DFT-r2SCAN gives hexagonal Au2 Ga2 In1 (P63/mmc, no. 194) a F_vib(50 K) of 19 meV/atom, a F_vib(100 K) of 12 meV/atom, a F_vib(200 K) of -16 meV/atom, a F_vib(298 K) of -56 meV/atom, a F_vib(600 K) of -223 meV/atom and a F_vib(1000 K) of -504 meV/atom. PET-OMat-S (machine-learned potential) predicts that a substitutional Co impurity at the Pd site (CoPd) (site 1 of 4) in tetragonal Nb2 Pd9 Y1 (I4/mmm, no. 139) (substituted fraction x = 1/18) has a substitution energy E_sub of 1.83 eV. DFT-r2SCAN gives La2CrSi2 (C2/m) a net magnetization of 0.00 μB/atom. DFT-r2SCAN gives hafnium tin carbide MAX phase a rigidity modulus of 93.5 GPa, a Young modulus of 232 GPa, a Poisson's ratio ν of 0.24, a calculated density of 11.7 g/cc, a modulus of hydrostatic compression of 147 GPa and an A_U of 0.10. Experiment gives it a Young's modulus of 237 GPa (211 MAX phase), a density of 11.8 g/cm³ (theoretical density from lattice parameters) and a bulk modulus of 169 GPa (211 MAX phase, hexagonal, powder, 300 K, high-pressure energy-dispersive XRD in DAC). DD-RSH-CAM gives a substitutional As impurity at the S site (AsS) in orthorhombic BPS4 (boron thiophosphate) (I222, no. 23) a (1+/0) charge transition level above the VBM of 1.32 eV, a (1+/0) charge transition level below the CBM of 2.63 eV, a (0/1-) charge transition level above the VBM of 2.70 eV and a (0/1-) charge transition level below the CBM of 1.25 eV. r2SCAN+D3 predicts that NiAs-type PtSn has a formation enthalpy of -0.61 eV per atom. Experiment gives it a formation enthalpy of -117.2 kJ/mol (298 K, direct calorimetry). r2SCAN+rVV10 predicts that trigonal U(HPO3)2 (uranium(IV) phosphite) (P-3m1, no. 164) has an E_exf of 16.8 meV Å⁻², an E_exf per atom of 44 meV/atom and an ionization potential (IP) of the isolated layer of 4.34 eV. r2SCAN+SOC predicts that holes in tetragonal SrHfO3 (I4/mcm) has a Seebeck coefficient (1e+18 cm⁻³ doping, 600 K) of 831 uV/K, a Seebeck coefficient (1e+19 cm⁻³ doping, 600 K) of 633 uV/K, a Seebeck coefficient (1e+20 cm⁻³ doping, 600 K) of 436 uV/K and a Seebeck coefficient (1e+21 cm⁻³ doping, 600 K) of 244 uV/K. optPBE-vdW predicts that monoclinic Ag6 Au2 Fe1 (C2/m, no. 12) has a density of states within about 0.2 eV of the Fermi energy of 0.560 states/eV per atom, an electron spin polarization in an energy window around E_F of -50.62 % and a max. atomic spin moment m_s of 2.955 Bohr magnetons. r2SCAN+rVV10 with HSE06 band edges predicts that the tetragonal MgF2(110)/zinc-blende ZnTe(110) heterointerface has a VBM of MgF2 relative to ZnTe of -6.23 eV and a CBM of MgF2 relative to ZnTe of 1.37 eV. DFT-r2SCAN gives YBC (C2/m) an average Bader volume of Y of 14.2 Å^3, an average Bader volume of B of 10.4 Å^3 and an average Bader volume of C of 17.7 Å^3. DFT-r2SCAN gives Ag4P2S7 (C2/c) a wavenumber ν̃ of the most intense IR line of 526 cm-1, an intensity of the strongest IR band of 1030 km/mol, a ΣI_IR of 3535 km/mol and a highest polar longitudinal optical phonon frequency of 591 cm-1.